First-principles data

formula	space group	case	functional	remark	result	expt.
Ga2OTi6	No. 164	-	N12	-	softest optical mode frequency at q = 0 (negative if unstable) 56.91 1/cm	-
Al4As2BSb3	No. 160	-	r2SCAN+SOC	doubtful: it includes the strain energy of another functional's geometry	ΔE_f -0.1 eV/atom	-
BaPtP	P-6m2	-	r2SCAN	-	plasma frequency ω_p 4.66 eV; root-mean-square Fermi velocity 6.77 ×10⁵ m/s; interconnect figure of merit ρλ 17.2 ×10⁻¹⁶ Ω m²; minimum unscreened plasma frequency 1.13 eV; ω_p,max 5.65 eV; ρλ product along the best axis 12.1 ×10⁻¹⁶ Ω m²	-
Ge2Ir2La	No. 129	-	Eliashberg theory (on r2SCAN's linear response, with PBEsol's spin-orbit correction)	-	r2SCAN electronic specific heat coefficient γ, including any spin-orbit correction 8.77 mJ/(mol K²); anisotropic Eliashberg Tc with the r2SCAN functional (incl. SOC correction, if any) 1.4 K; electron-phonon coupling constant λ 0.55; superconducting T_c within the isotropic approximation to Eliashberg theory 1.3 K; superconducting gap variation across the Fermi surface (r2SCAN, SOC-corrected where applicable) 36 %; clean-limit London penetration depth (r2SCAN, with any spin-orbit correction) 68 nm	superconducting temperature = 1.5 K
Sc2SnN	R-3m	-	r2SCAN	-	optical absorption per unit volume of a small spherical particle in water between 400 and 700 nm 17 μm²/μm³; optical absorption per unit volume of a small spherical particle in water between 700 and 1350 nm 5.6 μm²/μm³	-
CrGdO6Pt	No. 163	-	r2SCAN	-	magnetic moment on the gadolinium atom 6.86 Bohr magnetons; magnetic moment on the platinum atom -0.14 Bohr magnetons; magnetic moment on the chromium atom 1.38 Bohr magnetons; magnetic moment on the oxygen atom -0.08 Bohr magnetons	-
La2S5Th	No. 62	300 K	r2SCAN	-	ω at 50% κ_ph accumulation 39 1/cm; ω at 90% κ_ph accumulation 100 1/cm	-
AsS3Sb3	No. 166	-	LDA	-	density of states N(E) averaged over approximately E_F ± 0.4 eV 0.103 states/eV per atom	-
MgCN2	I-42d	-	r2SCAN	-	√⟨u_c²⟩ of Mg at 298 K 0.094 Å; root mean square atomic displacement (Mg, ⊥ c, 298 K) 0.125 Å; √⟨u_c²⟩ of C at 298 K 0.093 Å; root mean square atomic displacement (C, ⊥ c, 298 K) 0.124 Å; √⟨u_c²⟩ of N at 298 K 0.098 Å; root mean square atomic displacement (N, ⊥ c, 298 K) 0.146 Å	-
C24H14N2	No. 4	-	r2SCAN+rVV10	-	average Bader volume of C 11.5 Å³; average Bader volume of H 6.3 Å³; average Bader volume of N 15.2 Å³	-
SrSn2	P-3m1	-	r2SCAN	-	density of states at the Fermi level with spin-orbit coupling 0.08 per eV per atom	-
Ba4CoO12Os2	No. 166	-	r2SCAN+U	-	total magnetic moment per atom 0.1 Bohr magnetons per atom	-
Br6NaRuTl	No. 5	-	r2SCAN+rVV10	-	CBM effective mass 11.00 mₑ	-
CCrN2Nb2	No. 71	+3% (010) biaxial strain	LDA	-	total magnetic moment per atom 0.0 Bohr magnetons per atom	-
Ga15S16Sb	No. 156	-	HSE06+D3	-	total magnetic moment per atom 0.0 Bohr magnetons per atom	-
Hf3S2SeTe3	-	neutral S vacancy in a sheet, 36-atom cell	r2SCAN	-	thickness d from the bottommost to the topmost atom 3.533 Å; average outward relaxation of the first-neighbor shell around the defect 0.453 Å; maximum change in position of a host atom 0.455 Å	-
YScAlN3	P3m1	-0.8% uniaxial strain along [1-100]	r2SCAN	-	softest optical mode frequency at q = 0 (negative if unstable) 145.2 1/cm; average lattice thermal conductivity at 300 K 7.008 W/(m·K); κ_L perpendicular to c at 300 K 7.093 W/(m·K); lattice thermal conductivity in the c direction at 300 K 6.837 W/(m·K); average κ_L at 300 K (isotopically pure) 7.008 W/(m·K)	-
Mg2Pd9Y	No. 123	-	r2SCAN	-	CIELAB lightness 78; a* value -2; color parameter b* -5; CIELAB chroma C* 5	-
ordered Ga0.2Al0.8P	No. 44	Al vacancy (VAl), Wyck. 4d, x/a = 0, y/b = 0.4, z/c = 0	HSE06	further charges may be stable	ε(2−/3−) − E_v 1.63 eV	-
O11Se2V2	No. 15	N-for-O substitution (N_O), 8f site, fractional coordinates 0.24, 0.15, 0.28	r2SCAN with HSE06 band edges	further charges may be stable	ε(+/0) − E_v 2.42 eV; donor ionization energy (+/0) 1.32 eV	-
F4Ti	No. 15	-	r2SCAN+rVV10	-	CBM effective mass 10.00 mₑ	-
AgNaNi3O8	No. 166	-	r2SCAN+U	-	ΔE_f -0.7 eV/atom	-
Sr6CrRu2O12	C2/m	-	r2SCAN+U	-	slope of ln(magnetic moment) vs. ln(volume) 0.67; bulk modulus (K) 129 GPa	-
zinc-blende AlP	-	r2SCAN-optimized structure	QSGW with the vertex	-	theoretical lowest direct bandgap 4.37 eV	smallest direct gap = 3.6 eV (298 K)